First-principles data

The (112) surface plane of orthorhombic RhVO4 (rhodium vanadate) (Cmcm, no. 63) (2 O termination above O, from the bulk band edges) was studied in DFT-HSE06, where its conduction band minimum below the vacuum level equals 5.32 eV.
Within DFT-r2SCAN, orthorhombic Sn3AlIn2Y2 (Pmmm, no. 47) is found to have an orbital-resolved DOS at E_F for Y 4d (eV⁻¹ per Y atom) of 0.44, an orbital-resolved DOS at E_F for In 5s (eV⁻¹ per In atom) of 0.10, an orbital-resolved DOS at E_F for In 5p (eV⁻¹ per In atom) of 0.27, an orbital-resolved DOS at E_F for Al 3p (eV⁻¹ per Al atom) of 0.32, an orbital-resolved DOS at E_F for Sn 5s (eV⁻¹ per Sn atom) of 0.078 and an orbital-resolved DOS at E_F for Sn 5p (eV⁻¹ per Sn atom) of 0.30.
Within DFT-r2SCAN, orthorhombic AlNi4Ge (Pmc2_1, no. 26) is found to have a spectral width of the hyperbolic regime of 0.00 eV and an average interband ε₂ between 800 and 2500 nm of 54.
Within DFT-r2SCAN, the (110) surface plane of tetragonal RhMnHf2 (P4/mmm, no. 123) (slab thickness = 8.9 Å) is found to have a magnetic moment per atom of 0.37 Bohr magnetons per atom.
In experiments on PtNiF6 (R-3), a = 4.93, c = 13.68 Å (diffraction) and the density is 6.35 g/cm³ (LiSbF6 type, powder). rhombohedral PtNiF6 (R-3, no. 148) was studied in DFT-HSE06, where its unit-cell parameter a equals 5.054 Å, its cell length c equals 13.62 Å, its density equals 6.084 g/cm^3, its nearest-neighbor distance averaged over all atoms equals 1.942 Å, its shortest Pt nearest-neighbour distance equals 1.933 Å and its maximum first-shell Pt–neighbour separation r_max equals 1.933 Å.
Within DFT-r2SCAN, Nb2BS MAX phase is found to have a principal component of the electric field gradient at the niobium site of 1.29 ×10²¹ V/m², a Nb-site field-gradient asymmetry parameter of 0.00, a magnitude of e²qQ/h at the Nb site of 10.0 MHz, a highest-frequency Nb NQR line of 1.67 MHz, a principal component of the electric field gradient at the boron site of 0.24 ×10²¹ V/m² and a B-site field-gradient asymmetry parameter of 0.00.
Within r²SCAN+U, tetragonal Al2Mn4B4PoO12 (I-42m, no. 121) is found to have a largest local moment of 4.10 μ_B, a magnetization of 0.00 T and an energy of the lowest non-ferromagnetic order relative to the ferromagnetic state of -13 meV per magnetic atom.
An O dopant on an As site in B3 aluminum arsenide (Δμ at the growth limit of lowest defect ΔH_f) was studied in r²SCAN with HSE06 band edges, where its formation energy for E_F in the middle of the band gap equals 3.06 eV.
A neutral Ag vacancy in AgSbTe2 (R-3m) (Ag-rich) was studied in r²SCAN+rVV10, where its defect formation enthalpy ΔH_f equals -0.11 eV.
rhombohedral Zn2CdMgS4 (R3m, no. 160) (uniaxial [11-20] strain of -1.2%) was studied in DFT-HSE06, where its theoretical energy band gap equals 2.76 eV.
tetragonal Ru2CaB2C (I4/mmm, no. 139) was studied in DFT-r2SCAN, where its average volume per atom equals 12.6 A^3/atom.
rhombohedral LuCsTeSe (R3m, no. 160) was studied in DFT-r2SCAN, where its lowest zone-center optical phonon frequency (negative if imaginary) equals 52.09 cm⁻¹, its mean clamped-ion dielectric constant equals 5.596, its n_∞ (orientational average) equals 2.365 and its extraordinary minus ordinary refractive index equals -0.224.
Within r²SCAN+rVV10, Cs3KPu2Br9 (C2/m) is found to have a theoretical E_g^SOC of 0.00 eV.
TiTaMoGa (P4mm) was studied in DFT-r2SCAN, where its number of electrons in occupied 3d states per Ti atom equals 2.8, its occupied Ti 3d band center relative to the Fermi level equals -1.80 eV, its number of electrons in occupied 5d states per Ta atom equals 4.0, its occupied Ta 5d band center relative to the Fermi level equals -2.34 eV, its number of electrons in occupied 4d states per Mo atom equals 5.4 and its occupied Mo 4d band center relative to the Fermi level equals -2.16 eV.
tetragonal PbIn2ZnAs4 (I-42m, no. 121) was studied in PBEsol0, where its average volume per atom equals 26.7 A^3/atom.
orthorhombic Rh2CaSr2 (Immm, no. 71) was studied in DFT-r2SCAN, where its single-crystal elastic constant C11 equals 81.2 GPa, its single-crystal elastic constant C12 equals 37.8 GPa, its single-crystal elastic constant C13 equals 36.3 GPa, its single-crystal elastic constant C22 equals 85.4 GPa, its single-crystal elastic constant C23 equals 16.0 GPa and its single-crystal elastic constant C33 equals 53.8 GPa.
monoclinic Mo3WNb (C2/m, no. 12) was studied in DFT-r2SCAN, where its ε_1 at 633 nm equals -1.9 and its imaginary part of the dielectric function at 633 nm equals 28.
Within DFT-r2SCAN, orthorhombic ordered HgSe0.6Te0.4 (Imm2, no. 44) is found to have a unit-cell parameter a of 4.497 Å, a cell length b of 22.46 Å, a cell length c of 6.324 Å, a density of 7.775 g/cm^3, a nearest-neighbor distance averaged over all atoms of 2.707 Å and a shortest Hg nearest-neighbour distance of 2.671 Å.
Within DFT-r2SCAN, CeMg2Si2-type Pd2BaAs2 is found to have an rms atomic displacement of barium per Cartesian direction at 0 K of 0.041 Å, an rms atomic displacement of palladium per Cartesian direction at 0 K of 0.046 Å and an rms atomic displacement of arsenic per Cartesian direction at 0 K of 0.043 Å.
half-Heusler RhHfSb was studied in HSE06 + SOC, where its intrinsic carrier conc. (T = 900 K) equals 3.3e+16 cm⁻³.
Within r²SCAN+U, rhombohedral MoCrF6 (R-3, no. 148) (temperature: 600 K) is found to have a cubic anharmonic force as a percentage of the harmonic force at classical thermal displacements of 25, a percent of heat-carrying phonon scattering due to four-phonon processes of 16 and a percentage of κ_lat carried by phonon coherences of 9.
Within DFT-r2SCAN, monoclinic InCoLa6 (C2/m, no. 12) is found to have an average net Bader charge per La atom of 0.53 e, an average net Bader charge per Co atom of -1.56 e and an average net Bader charge per In atom of -1.61 e.
CaLaRh2Ga4 (Amm2) was studied in DFT-r2SCAN, where its resistivity × MFP, worst axis equals 19.2 ×10⁻¹⁶ Ω m².
CaPd5 (P6/mmm) was studied in DFT-r2SCAN, where its theoretical energy band gap equals 0.00 eV.